First-principles data

orthorhombic SrPdZn2 in Cmcm was studied in DFT-r2SCAN, where its cell volume per atom equals 21.6 Å^3/atom. Within r2SCAN+rVV10, orthorhombic (HBr)(HI)2 in Cmc21 is found to have a cell volume per atom of 25.9 Å^3/atom. monoclinic RbZnPO4 in P21 was studied in r2SCAN+rVV10, where its cell volume per atom equals 14.9 Å^3/atom. Within DFT-PBE, cubic Ac2AgAu in Fm-3m is found to have a cell volume per atom of 30.5 Å^3/atom. Within DFT-r2SCAN, tetragonal CaRuP in P4/nmm is found to have a cell volume per atom of 21.1 Å^3/atom. Within r2SCAN+U, monoclinic NaCrF4 in P21/c is found to have a cell volume per atom of 12.4 Å^3/atom. NbBO4 in I41/amd was studied in DFT-r2SCAN, where its cell volume per atom equals 8.9 Å^3/atom. In experiments on it, the volume is 8.81 Å³/atom (diffraction). Within DFT-r2SCAN, rhombohedral LaFe6Co6B6 in R-3m is found to have a cell volume per atom of 10.4 Å^3/atom. Within PET-OMat-S+D3(BJ) (machine-learned potential), trigonal BaCd2P2 in P-3m1 is found to have a cell volume per atom of 25.1 Å^3/atom. hexagonal Ba5Re3O15Br in P63cm was studied in r2SCAN+rVV10, where its cell volume per atom equals 16.8 Å^3/atom. In experiments on it, the volume is 16.90 Å³/atom (diffraction). Within PET-OMAD-S (machine-learned potential), face-centered cubic La is found to have a cell volume per atom of 33.8 Å^3/atom. Experimentally, it has a volume of 37.30 Å³/atom (diffraction). Within DFT-r2SCAN, tetragonal HfAl4 in I4/m is found to have a cell volume per atom of 17.0 Å^3/atom. tetragonal Zr3C2N in I4/mmm was studied in DFT-r2SCAN, where its cell volume per atom equals 12.7 Å^3/atom. Within DFT-PBE, hcp Zn in P63/mmc is found to have a cell volume per atom of 14.4 Å^3/atom. As measured, it has a volume of 15.21 Å³/atom (diffraction). Within DFT-r2SCAN, cubic Rb4Ti4Si3O16 in P-43m is found to have a cell volume per atom of 16.6 Å^3/atom. Ti2CO2 in P-3m1 was studied in r2SCAN+rVV10, where its cell volume per atom equals 10.8 Å^3/atom. CsCl-type RuAl was studied in DFT-r2SCAN, where its cell volume per atom equals 13.3 Å^3/atom. Experiment gives it a volume of 13.39 Å³/atom (diffraction). Within DFT-r2SCAN, rhombohedral PbS in R3m is found to have a cell volume per atom of 41.7 Å^3/atom. In the lab, PbS (Fm-3m) shows a volume of 25.86 Å³/atom (120 K, diffraction). Within DFT-r2SCAN, CrB2 in P63/mmc (no spin) is found to have a cell volume per atom of 8.0 Å^3/atom. Experiment gives CrB2 (P6/mmm) a volume of 7.82 Å³/atom (diffraction). Within DFT-r2SCAN, Ni3ZnGaGe in P-6m2 is found to have a cell volume per atom of 13.8 Å^3/atom. tetragonal Ra3In2O5Cl2 in I4/mmm was studied in DFT-r2SCAN, where its cell volume per atom equals 19.9 Å^3/atom. WMoN in I-4m2 was studied in SevenNet-l3i5 (machine-learned potential), where its cell volume per atom equals 12.2 Å^3/atom. Within DFT-r2SCAN, triclinic NiFe2TaO6 in P1 is found to have a cell volume per atom of 10.6 Å^3/atom. Within DFT-r2SCAN, NaNdTiO4 in P4/nmm is found to have a cell volume per atom of 12.9 Å^3/atom. tetragonal Tl4HgTe3 in I4/mcm was studied in r2SCAN+rVV10, where its cell volume per atom equals 30.5 Å^3/atom. tetragonal MgZrNi2Bi2 in P-4m2 was studied in r2SCAN+rVV10, where its cell volume per atom equals 19.8 Å^3/atom. Within DFT-r2SCAN, 2H-SiGe ((0001) in-plane biaxial strain of +3.6%) is found to have a cell volume per atom of 22.7 Å^3/atom. Within DFT-PBEsol, InN ((0001) in-plane biaxial strain of -1.6%) is found to have a cell volume per atom of 15.2 Å^3/atom. As measured, unstrained InN (P63mc) has a volume of 15.39 Å³/atom (diffraction). Within DFT-r2SCAN, tetragonal NaFeS2 in P41212 is found to have a cell volume per atom of 22.5 Å^3/atom. Measurements on NaFeS2 (I222) find a volume of 22.84 Å³/atom (diffraction). Within DFT-r2SCAN, cubic CsRbSn4 in F-43m is found to have a cell volume per atom of 33.8 Å^3/atom. Within DFT-r2SCAN, trigonal CeZrN2Se in P3m1 is found to have a cell volume per atom of 17.0 Å^3/atom. Within MS2, CsCl-type MgPd ((001) in-plane biaxial strain of +2%) is found to have a cell volume per atom of 15.6 Å^3/atom. Measurements on unstrained MgPd (Pm-3m) find a volume of 15.78 Å³/atom (diffraction).